crystal; space group; system; theory; result; measured
Ga3 Ru2; No. 139; -; PBEsol+DMFT; Sommerfeld coefficient γ 4.415 mJ/(mol K²); -
VMnSi2; F-43m; -; PBEsol+DMFT; Sommerfeld coefficient γ 30.016 mJ/(mol K²); -
Ag4 Ba3 Sr4; No. 71; -; DFT (r2SCAN); "distance to the convex hull 60 meV per atom; cohesive energy per atom 2.41 eV per atom; total density of states (TDOS) at EF 0.76 per eV per atom; unrenormalized Sommerfeld coefficient γ0 19.8 mJ/(mol K²); mass density 4.56 g/cm^3"; -
Co1 In2 Ir3 Zr2; No. 21; biaxially strained by +1% in the (010) plane; PBEsol+DMFT; Sommerfeld coefficient γ 11.384 mJ/(mol K²); -
In5 Pd1 Y1; No. 123; -; DFT (r2SCAN); "distance to the convex hull 9 meV per atom; cohesive energy per atom 3.40 eV per atom; total density of states (TDOS) at EF 0.40 per eV per atom; unrenormalized Sommerfeld coefficient γ0 6.58 mJ/(mol K²); mass density 7.82 g/cm^3"; -
tetragonal diiron boride; -; double counting: fixed, bands: pbesol, kelvin: 600; PBEsol+DMFT at 600 K with a fixed double counting, paramagnetic; "PM-state E_gap (DMFT) 0.0 eV; DMFT mass renormalization 2.52; DMFT Sommerfeld coefficient Cel/T per formula unit 45.8 mJ/(mol K²); maximum persistent local magnetic moment along one axis in the paramagnetic state (DMFT) 1.09 μ_B; largest DMFT instantaneous on-site magnetic moment (z component) 2.03 μ_B"; Fe2B (I4/mcm): band gap 0 eV (a metal, no gap), Sommerfeld coefficient 10.641 mJ/(mol K²)
La1 Rh2 Si2; No. 69; -; PBEsol+DMFT; Sommerfeld coefficient γ 7.245 mJ/(mol K²); -
Fe2 Ge2 Y1; No. 139; -; PBEsol+DMFT; Sommerfeld coefficient γ 21.415 mJ/(mol K²); Sommerfeld coefficient 100 mJ/(mol K²) (roughly)
Sc4Te5S; C2/m; -; r2SCAN+rVV10; "distance to the convex hull 108 meV per atom; cohesive energy per atom 4.71 eV per atom; total density of states (TDOS) at EF 0.19 per eV per atom; unrenormalized Sommerfeld coefficient γ0 4.5 mJ/(mol K²); mass density 5.11 g/cm^3; ΔEf with SOC -1.458 eV per atom"; -
Pa1 Pd1 Si1; No. 156; -; DFT (r2SCAN); "distance to the convex hull 0.0 meV per atom; cohesive energy per atom 5.79 eV per atom; total density of states (TDOS) at EF 0.94 per eV per atom; unrenormalized Sommerfeld coefficient γ0 6.63 mJ/(mol K²); mass density 10.42 g/cm^3; ΔEf with SOC -0.774 eV per atom"; -
C5 Ta2 Ti4; No. 12; -; DFT (r2SCAN); "distance to the convex hull 0.0 meV per atom; cohesive energy per atom 7.57 eV per atom; total density of states (TDOS) at EF 0.32 per eV per atom; unrenormalized Sommerfeld coefficient γ0 8.2 mJ/(mol K²); mass density 8.09 g/cm^3; ΔEf with SOC -0.959 eV per atom"; -
Al1 Cr2 Te4; No. 227; -; r2SCAN+rVV10; "distance to the convex hull 31 meV per atom; cohesive energy per atom 3.48 eV per atom; total density of states (TDOS) at EF 0.34 per eV per atom; unrenormalized Sommerfeld coefficient γ0 5.53 mJ/(mol K²); mass density 5.64 g/cm^3; ΔEf with SOC -0.436 eV per atom"; -